DFT results

compound & symmetry & case & method & remark & result & experiment \\
\hline
AlSiCN & #156 & - & r2SCAN+rVV10 & - & theoretical density 3.25 g/cm3; energy above the convex hull of competing phases 39 meV atom⁻¹; cohesive energy 6.23 eV atom⁻¹ & - \\
RbN$_{2}$H$_{6}$Se & #15 & - & r2SCAN+rVV10 & - & reflectance at 450 nm 11 %; reflectance at 550 nm 6 %; reflectance at 633 nm 29 %; reflectance at 650 nm 31 % & - \\
SrYAuSe3 & Cmcm & - & r2SCAN+rVV10 & has imaginary modes; without LO-TO splitting & ω$_{max}$(Γ) 193 1/cm & - \\
RbUOBr4 & C2/m & - & r2SCAN+rVV10 & - & calculated E$_{gap}$ 1.5 eV & - \\
Ru$_{5}$Hf$_{2}$B$_{4}$ & #55 & - & r2SCAN meta-GGA & - & reflectance at 450 nm 49 %; reflectance at 550 nm 49 %; reflectance at 633 nm 49 %; reflectance at 650 nm 49 % & - \\
AgFr$_{2}$SbCl$_{6}$ & #225 & 121Sb Mössbauer parameters & r2SCAN+rVV10 & - & δ$_{IS}$ (Sb, rel. to InSb) -10.29 mm/s; Sb quadrupole interaction eQV_zz 0.00 mm/s & - \\
SrPt4P6 & C2/c & electrons & HSE06 with spin–orbit coupling & - & maximum PF/τ at room temperature 5.9 ×10¹⁰ W/(m K² s); maximum PF/τ at 600 K 19 ×10¹⁰ W/(m K² s); maximum PF/τ at 900 K 33 ×10¹⁰ W/(m K² s) & - \\
Sn$_{6}$Mn$_{6}$Hf & #191 & - & r2SCAN meta-GGA & - & maximum magnetic moment on an individual atom 3.59 μ_B; saturation magnetization 0.00 T; magnitude of the spin polarization at the Fermi level 0.00 %; energetic preference for ferromagnetism over the lowest-lying alternative ordering -30 meV per magnetic atom & ordered moment 2.18 μB (powder, for Mn, 2 K, neutron diffraction) \\
Sc4BiSe2 & Cmcm & - & r2SCAN meta-GGA & - & mean atomic volume 23 Å³ per atom & - \\
ordered AuAlSe$_{1.5}$S$_{0.5}$ & #5 & - & HSE06 hybrid DFT & - & calculated E$_{gap}$ 2.7 eV & - \\
a-W-Al-Hf-Si (25 at.% Al, 15 at.% Hf and 15 at.% Si, balance W) & - & - & r2SCAN meta-GGA & a learned potential made the glass; some cells are partly ordered; this method failed its lab check & thermal conductivity (electronic + lattice) at room temperature 3.99 W/(m K); electronic thermal conductivity κ$_{e}$ at room temperature 3.59 W/(m K); vibrational thermal conductivity κ$_{vib}$ (300 K) 0.40 W/(m K) & - \\
ZnZr$_{2}$Hf & #123 & - & r2SCAN meta-GGA & - & abs(C$_{Q}$) for Zr 1.65 MHz; position of the highest-frequency peak in the zirconium NQR spectrum 0.496 MHz; EFG tensor eigenvalue V$_{zz}$ for Zn -1.84 ×10²¹ V/m²; η$_{Q}$(Zn) 0.00; abs(C$_{Q}$) for Zn 5.43 MHz; position of the highest-frequency peak in the zinc NQR spectrum 1.63 MHz & - \\